Simulation summary

HfRhPb in F-43m, #216
functional: DFT (r2SCAN)
V/N: 21.7 Å³/atom

Sr5CaSnGeO2 in Amm2, #38
functional: DFT (r2SCAN)
V/N: 25.7 Å³/atom

NaTl-type LiZn
functional: PW91
V/N: 14.6 Å³/atom
observed: volume 15.14 Å³/atom (diffraction)

Tc5ZnGa3Si6 in P-1
functional: DFT (r2SCAN)
V/N: 13.3 Å³/atom

WTaSi in Ima2, #46
functional: DFT (PBE)
V/N: 15.4 Å³/atom

InW3 in Fm-3m, #225
functional: DFT (PBEsol)
V/N: 16.6 Å³/atom

KCuNiO3 in P4122, #91
functional: DFT (r2SCAN)
V/N: 13.7 Å³/atom

cesium tin tribromide (CsSnBr3) in Imma, #74
functional: r2SCAN+rVV10
V/N: 38.2 Å³/atom

B19 WIr, (001) plane strained biaxially by +1.5%
functional: DFT (PBE)
V/N: 15.5 Å³/atom
observed: unstrained WIr (Pmma): volume 14.78 Å³/atom (diffraction)

CaCuBi in P63/mmc, #194
functional: r2SCAN+rVV10
V/N: 24.4 Å³/atom

germanium monotelluride (GeTe) in Pnma, #62
functional: r2SCAN+D4
V/N: 28.2 Å³/atom
observed: GeTe (Fm-3m): volume 26.81 Å³/atom (diffraction)

yttrium oxybromide (YOBr) in Pmmn, #59
functional: r2SCAN+D3
V/N: 23.8 Å³/atom